First-principles data

At the r2SCAN+rVV10 level, orthorhombic potassium triselenide (110) with a face-centered cubic palladium(100) overlayer, coincidence cell 3 shows a minimum distance across the interface d$_{min}$ of 2.39 Å and a potential step due to the interface dipole of 1.08 eV. At the r2SCAN level, orthorhombic Ta$_{3}$W$_{13}$ (Amm2) shows a density ρ of 18.78 g/cm^3, an energy above the lowest-energy combination of other phases of 11 meV per atom, a cohesive energy of 8.04 eV per atom and a density of states at the Fermi energy of 0.34 per eV per atom. According to r2SCAN, a (2$\bar{1}$$\bar{1}$2)-oriented surface of trigonal CaSiTeO$_{6}$ (P312) has a surface energy of 1.19 J/m². According to HSE06+SOC, electrons in hexagonal CaZnSi (P6$_{3}$/mmc) has a peak thermoelectric power factor per relaxation time at room temperature of 18 ×10¹⁰ W/(m K² s), a peak thermoelectric power factor per relaxation time at 600 K of 58 ×10¹⁰ W/(m K² s) and a peak thermoelectric power factor per relaxation time at 900 K of 83 ×10¹⁰ W/(m K² s). At the r2SCAN level, hexagonal Zr$_{6}$RhAl$_{2}$ (P$\bar{6}$2m) shows an average Bader volume per Zr atom of 18.5 Å^3, an average Bader volume per Rh atom of 25.4 Å^3 and an average Bader volume per Al atom of 24.9 Å^3. According to r2SCAN, orthorhombic Sm$_{3}$RuO$_{7}$ (Amm2) has a VB1–VB2 splitting in the spin channel of the VBM of 0.00 eV. According to HSE06, monoclinic CsMn$_{3}$O$_{6}$ (C2) has a theoretical energy gap of 2.55 eV. According to r2SCAN0, cubic CsPbCl$_{3}$ has a G$_{iso}$ of 10.6 GPa, an E (polycrystalline average) of 27.7 GPa, a ν$_{iso}$ of 0.313, a C11 of 57.3 GPa, a C12 of 8.4 GPa and a C13 of 8.4 GPa. When it is measured, the shear modulus is 5.67 GPa (cubic perovskite, single crystal, 323 K, isotropic Hill average from single-crystal elastic constants, ultrasonic pulse) and the Poisson's ratio is 0.373 (cubic perovskite, single crystal, 323 K, isotropic Hill average from single-crystal elastic constants, ultrasonic pulse). At the r2SCAN level, tetragonal Nb$_{2}$PtAl (P4/mmm) shows a Nb 4d PDOS per atom integrated over occupied states of 4.3, a barycentre of the filled part of the Nb 4d band referenced to the Fermi energy of -2.32 eV, a Pt 5d PDOS per atom integrated over occupied states of 8.9, a barycentre of the filled part of the Pt 5d band referenced to the Fermi energy of -3.96 eV, an Al 3p PDOS per atom integrated over occupied states of 2.3 and a barycentre of the filled part of the Al 3p band referenced to the Fermi energy of -3.29 eV. At the r2SCAN level, Ti5Si (Cmmm) shows a density of states at the Fermi level of 0.73 per eV per atom. At the r2SCAN level, orthorhombic Ta$_{3}$W$_{3}$Mo$_{2}$ (Immm) shows a density of states at the Fermi level of 0.45 per eV per atom. At the r2SCAN shifted to the HSE06 gap level, La2MoTe3O12 (Pnma) shows a n(0) of 2.00, an optical dielectric constant of 4.00, a refractive index at 589 nm of 2.05, a long-wavelength birefringence of 0.011, a 589 nm birefringence of 0.011 and an Abbe number V$_{d}$ of 28. At the TASK level, tetragonal TaMnIr$_{2}$ (P4/mmm) shows a DOS near E$_{F}$ (about ±0.4 eV) of 0.605 states/eV per atom, a spin polarization ratio near the Fermi energy of -17.76 % and a largest on-site spin moment of 3.665 μB. At the r2SCAN+rVV10 level, orthorhombic NH$_{4}$BF$_{4}$ shows a m$_{e}$* of 0.60 m0. According to optB88-vdW, a sheet of monoclinic TeO$_{3}$ (C2/m) (1-layer-thick film) has a theoretical energy gap of 2.89 eV. When bulk TeO3 (R-3c) is measured, the optical gap is 3.1 eV (at an unstated temperature, by diffuse reflectance). According to r2SCAN+SOC, holes in monoclinic Ag$_{2}$CdSnS$_{4}$ (Pm) (remark: The undoped crystal's own electrons and holes change the coefficient by 10 μV/K or more up to 10²⁰ per cm³ at 300 K, up to 10²⁰ at 600 K and up to 10²⁰ at 900 K, and the second set's often at heavier doping and lower temperature too. Those values, of which some even have their sign reversed, hang on the gap, and on giving electrons and holes the same relaxation time. r2SCAN can close a real gap. HSE06 gives these bands a gap of 0.41 eV) has a S (900 K, doping 1e+18 cm⁻³) of -49 uV/K, a S (900 K, doping 1e+19 cm⁻³) of -40 uV/K, a S (900 K, doping 1e+20 cm⁻³) of 58 uV/K and a S (900 K, doping 1e+21 cm⁻³) of 131 uV/K. According to r2SCAN+SOC, tetragonal LaRhGa$_{4}$Si$_{2}$ (P4/mmm) has a DOS near E$_{F}$ (about ±0.2 eV) of 0.327 states/eV per atom. At the r2SCAN level, ZnMnS2 (P3m1) shows a logarithmic volume derivative of the magnetic moment of 0.19 and a bulk modulus of 68.0 GPa. According to r2SCAN+rVV10, the single-layer molybdenum ditelluride/ruthenium(10$\bar{1}$1) interface has a W$_{ad}$ (unrelaxed) of 1.76 J/m², a height of the monolayer above the substrate surface of 2.29 Å, a contact work function of 5.06 eV and a vacuum level shift on adding the 2D layer of -0.657 eV. At the r2SCAN+rVV10 level, triclinic C$_{17}$H$_{16}$N$_{4}$O$_{2}$ (P$\bar{1}$) shows an energy offset between the first and second valence bands of 0.02 eV. According to r2SCAN shifted to the HSE06 gap, AgCrSnSe3 (Cmcm) has a n(0) of 3.44, an optical dielectric constant of 11.8, a refractive index at 589 nm of 4.13, a long-wavelength birefringence of 0.146, a 589 nm birefringence of 0.293 and a direct absorption onset at α = 1 μm⁻¹ of 1.49 eV. According to r2SCAN shifted to the HSE06 gap, tetragonal SrAu$_{2}$F$_{8}$ (I422) has a n(E ⊥ c) at 589 nm of 1.59 and an index of refraction along c at a wavelength of 589 nm of 1.69. According to r2SCAN, hexagonal NdAuSn (P6$_{3}$/mmc) has an elastic constant C$_{11}$ of 158 GPa, an elastic constant C$_{12}$ of 85.9 GPa, an elastic constant C$_{13}$ of 50.0 GPa, an elastic constant C$_{33}$ of 84.0 GPa and an elastic constant C$_{44}$ of 34.8 GPa. At the r2SCAN+rVV10 level, TmSb (Fm-3m) shows a compression modulus of 70 GPa. At the r2SCAN+U level, CrP2O6 (C2/c) shows a m*$_{h}$ (18° off [101]) of 18 m0 and a [10$\bar{1}$] hole mass of 34 m0. According to r2SCAN+rVV10 with HSE06 band edges, h-BN (P63/mmc) has a p-type pinning level above the valence band edge of -0.69 eV and an n-type pinning energy below the conduction band minimum of -0.20 eV. At the PBEsol+U level, triclinic CuIrF$_{6}$ (P$\bar{1}$) shows a max. polar LO freq. of 642 cm-1. At the r2SCAN level, monoclinic PuSbO$_{5}$ (C2/c) shows an energy above the convex hull of 0.0 meV per atom, a cohesive energy of 5.12 eV per atom, a density ρ of 7.64 g/cm^3 and a spin-orbit-corrected formation energy per atom of -2.298 eV per atom. At the r2SCAN level, VMnCoRu (F-43m) shows a local magnetic moment on V of -0.12 μB, a local magnetic moment on Mn of 3.52 μB, a local magnetic moment on Co of 1.46 μB and a local magnetic moment on Ru of 0.27 μB. According to r2SCAN+rVV10 with HSE06 band edges, a native vanadium interstitial in tetragonal VO(PO$_{4}$) (P4/n) (at the chemical potential limit most favorable to the defect) (remark: further charges may be stable) has a defect formation energy E^f for a mid-gap Fermi level of 0.65 eV. At the r2SCAN level, inverse Heusler TiFe$_{2}$Co shows a J$_{s}$ of 1.20 T and a degree of spin polarisation at the Fermi energy of 22 %. According to r2SCAN, a-SiO$_{2}$/largely crystalline HfO$_{2}$ with a layer of (Sr,Nd)O$_{x}$, Sr:Nd = 75:25 (remark: a learned potential made the glass) has a ΔVt of -0.955 V, an added stack thickness Δt of 2.565 Å and a formation energy per cation from the crystalline oxide of -0.937 eV.